Computed values

According to r2SCAN, Ti5ON4 (Immm) has an energy above the ground-state hull of 35 meV per atom, a cohesive energy (E_coh) of 6.62 eV/atom, a N(EF) of 0.50 per eV per atom, a Sommerfeld constant without mass enhancement of 11.8 mJ/(mol K²) and a density ρ of 5.42 g cm⁻³.
According to r2SCAN, HfZrFe2 (P4/mmm) has an energy above the ground-state hull of 116 meV per atom, a cohesive energy (E_coh) of 5.42 eV/atom, a N(EF) of 0.37 per eV per atom, a Sommerfeld constant without mass enhancement of 3.44 mJ/(mol K²), a density ρ of 10.04 g cm⁻³ and a SOC-corrected formation energy of -0.083 eV/atom.
According to r2SCAN, Ta2NbC3 (Immm) has an energy above the ground-state hull of 13 meV per atom, a cohesive energy (E_coh) of 8.21 eV/atom, a N(EF) of 0.31 per eV per atom, a Sommerfeld constant without mass enhancement of 4.32 mJ/(mol K²), a density ρ of 12.17 g cm⁻³ and a SOC-corrected formation energy of -0.668 eV/atom.
According to r2SCAN, Pd3Cu2Au8 (P2/m) has an energy above the ground-state hull of 51 meV per atom, a cohesive energy (E_coh) of 3.70 eV/atom, a N(EF) of 0.31 per eV per atom, a Sommerfeld constant without mass enhancement of 9.5 mJ/(mol K²), a density ρ of 15.73 g cm⁻³ and a SOC-corrected formation energy of -0.058 eV/atom.
According to r2SCAN, La4Ag3In2 (C2/m) has an energy above the ground-state hull of 41 meV per atom, a cohesive energy (E_coh) of 3.65 eV/atom, a N(EF) of 0.61 per eV per atom, a Sommerfeld constant without mass enhancement of 13.05 mJ/(mol K²) and a density ρ of 7.40 g cm⁻³.
At the PBEsol+DMFT level, NbPt2S5Se (P3m1) shows an electronic specific heat coefficient of 7.083 mJ/(mol K²).
At the PBEsol+DMFT level, Ta4NiCo (I422) (+1% uniaxial strain along [001]) shows an electronic specific heat coefficient of 14.892 mJ/(mol K²).
According to PBEsol+DMFT, NiCuAs (P4/nmm) (lattice fixed to that of NiZnAs) has an electronic specific heat coefficient of 5.577 mJ/(mol K²).
According to r2SCAN+rVV10, La8PTe4S3 (R-3m) has an energy above the ground-state hull of 0.0 meV per atom, a cohesive energy (E_coh) of 5.64 eV/atom, a N(EF) of 0.35 per eV per atom, a Sommerfeld constant without mass enhancement of 13.0 mJ/(mol K²), a density ρ of 6.13 g cm⁻³ and a SOC-corrected formation energy of -2.095 eV/atom.
At the r2SCAN level, Ba2Pd6AlB (R-3m) shows an energy above the ground-state hull of 89 meV per atom, a cohesive energy (E_coh) of 4.43 eV/atom, a N(EF) of 0.42 per eV per atom, a Sommerfeld constant without mass enhancement of 9.8 mJ/(mol K²) and a density ρ of 8.06 g cm⁻³.
At the PBEsol+DMFT level, LaCo (P6_3/mmc) shows an electronic specific heat coefficient of 16.790 mJ/(mol K²).
According to r2SCAN, PdCuSn (I4mm) has an energy above the ground-state hull of 113 meV per atom, a cohesive energy (E_coh) of 3.97 eV/atom, a N(EF) of 0.28 per eV per atom, a Sommerfeld constant without mass enhancement of 2.01 mJ/(mol K²), a density ρ of 9.94 g cm⁻³ and a SOC-corrected formation energy of -0.217 eV/atom.
At the r2SCAN level, Y2Mg3Cu9 (C222) shows an energy above the ground-state hull of 67 meV per atom, a cohesive energy (E_coh) of 3.60 eV/atom, a N(EF) of 0.47 per eV per atom, a Sommerfeld constant without mass enhancement of 15.5 mJ/(mol K²) and a density ρ of 6.26 g cm⁻³.
According to r2SCAN, Y2Re3Al (P63/mmc) has an energy above the ground-state hull of 0.0 meV per atom, a cohesive energy (E_coh) of 6.08 eV/atom, a N(EF) of 0.59 per eV per atom, a Sommerfeld constant without mass enhancement of 8.28 mJ/(mol K²), a density ρ of 11.36 g cm⁻³ and a SOC-corrected formation energy of -0.328 eV/atom.
According to PBEsol+DMFT, ZnNi2AuN (P4/mmm) (lattice fixed to that of MgNi2AuN) has an electronic specific heat coefficient of 7.220 mJ/(mol K²).
According to PBEsol+DMFT, ZrRuZn2 (P4/mmm) has an electronic specific heat coefficient of 5.828 mJ/(mol K²).
According to r2SCAN+rVV10, PtRh2Te6 (P-31m) has an energy above the ground-state hull of 12 meV per atom, a cohesive energy (E_coh) of 4.10 eV/atom, a N(EF) of 0.37 per eV per atom, a Sommerfeld constant without mass enhancement of 7.92 mJ/(mol K²), a density ρ of 8.84 g cm⁻³ and a SOC-corrected formation energy of -0.449 eV/atom.
At the r2SCAN level, Ca2Ir3AgSn4 (P-4m2) shows an energy above the ground-state hull of 93 meV per atom, a cohesive energy (E_coh) of 4.57 eV/atom, a N(EF) of 0.55 per eV per atom, a Sommerfeld constant without mass enhancement of 12.9 mJ/(mol K²), a density ρ of 9.33 g cm⁻³ and a SOC-corrected formation energy of -0.412 eV/atom.
According to r2SCAN, TaZn12 (I4/mmm) has an energy above the ground-state hull of 63 meV per atom, a cohesive energy (E_coh) of 1.95 eV/atom, a N(EF) of 0.21 per eV per atom, a Sommerfeld constant without mass enhancement of 6.6 mJ/(mol K²), a density ρ of 8.72 g cm⁻³ and a SOC-corrected formation energy of 0.026 eV/atom.
According to r2SCAN, harmonic, at constant volume, Ni3Ge2 (R-3m) has a r²SCAN-calculated harmonic lattice heat capacity Cv at 298 K of 115.5 J/(mol K).
According to PBEsol+DMFT, TiNb2Al (P42/mmc) has an electronic specific heat coefficient of 14.468 mJ/(mol K²).
According to r2SCAN+rVV10, Sr3Ag2As4 (C2/m) has an energy above the ground-state hull of 79 meV per atom, a cohesive energy (E_coh) of 3.56 eV/atom, a N(EF) of 0.11 per eV per atom, a Sommerfeld constant without mass enhancement of 2.34 mJ/(mol K²) and a density ρ of 5.74 g cm⁻³.
According to r2SCAN, Rh3Pd (P4/mmm) has an energy above the ground-state hull of 50 meV per atom, a cohesive energy (E_coh) of 5.06 eV/atom, a N(EF) of 1.44 per eV per atom, a Sommerfeld constant without mass enhancement of 13.60 mJ/(mol K²) and a density ρ of 12.29 g cm⁻³.
According to PBEsol+DMFT, Ba2CoIn (R3m) has an electronic specific heat coefficient of 12.788 mJ/(mol K²).
According to r2SCAN, KCu4Se3 (P4/mmm) has an energy above the ground-state hull of 13 meV per atom, a cohesive energy (E_coh) of 3.45 eV/atom, a N(EF) of 0.37 per eV per atom, a Sommerfeld constant without mass enhancement of 7.04 mJ/(mol K²) and a density ρ of 5.67 g cm⁻³.
According to r2SCAN, Hf5ZnIn4 (P4/mmm) has an energy above the ground-state hull of 19 meV per atom, a cohesive energy (E_coh) of 4.53 eV/atom, a N(EF) of 0.58 per eV per atom, a Sommerfeld constant without mass enhancement of 13.7 mJ/(mol K²), a density ρ of 11.42 g cm⁻³ and a SOC-corrected formation energy of -0.243 eV/atom.
According to PBEsol, calcite LuBO3 (R-3c) has a mean linear expansion coefficient α at 300 K of 2.230 ppm/K, a macroscopic Grüneisen parameter at 300 K of 0.409, an isobaric heat capacity Cp at T = 300 K of 82.55 J/(mol K) and a S at 298.15 K of 90.25 J/(mol K). As measured, it has a linear thermal expansion coefficient of -0.33 10⁻⁶/K (in the basal plane, 293 K, high-temperature powder XRD).
According to r2SCAN, Sr6Mg7 (R-3m) has an energy above the ground-state hull of 57 meV per atom, a cohesive energy (E_coh) of 1.78 eV/atom, a N(EF) of 0.84 per eV per atom, a Sommerfeld constant without mass enhancement of 25.7 mJ/(mol K²) and a density ρ of 2.48 g cm⁻³.
According to r2SCAN, Ba2CoIrGa6 (R-3m) has an energy above the ground-state hull of 25 meV per atom, a cohesive energy (E_coh) of 3.78 eV/atom, a N(EF) of 0.26 per eV per atom, a Sommerfeld constant without mass enhancement of 6.2 mJ/(mol K²), a density ρ of 7.33 g cm⁻³ and a SOC-corrected formation energy of -0.483 eV/atom.
According to r2SCAN, VCo2Ga3 (P4/mmm) has an energy above the ground-state hull of 76 meV per atom, a cohesive energy (E_coh) of 3.97 eV/atom, a N(EF) of 0.32 per eV per atom, a Sommerfeld constant without mass enhancement of 4.50 mJ/(mol K²) and a density ρ of 8.29 g cm⁻³.
According to PET-OMAD-S (machine-learned potential), ferroelectric LiNbO3 (R3c) has a mean linear expansion coefficient α at 300 K of 11.03 ppm/K, a macroscopic Grüneisen parameter at 300 K of 1.208, an isobaric heat capacity Cp at T = 300 K of 97.05 J/(mol K) and a S at 298.15 K of 88.85 J/(mol K). Experimentally, it has a linear thermal expansion coefficient of 10 10⁻⁶/K (273 to 673 K, mean linear coefficient), a heat capacity of 93 J/(mol K) (hexagonal, single crystal) and a standard entropy of 85.4 J/(mol K) (hexagonal, 298 K).
At the r2SCAN level, MnGaAl3 (Imma) shows an energy above the ground-state hull of 99 meV per atom, a cohesive energy (E_coh) of 3.45 eV/atom, a N(EF) of 0.30 per eV per atom, a Sommerfeld constant without mass enhancement of 3.55 mJ/(mol K²) and a density ρ of 4.33 g cm⁻³.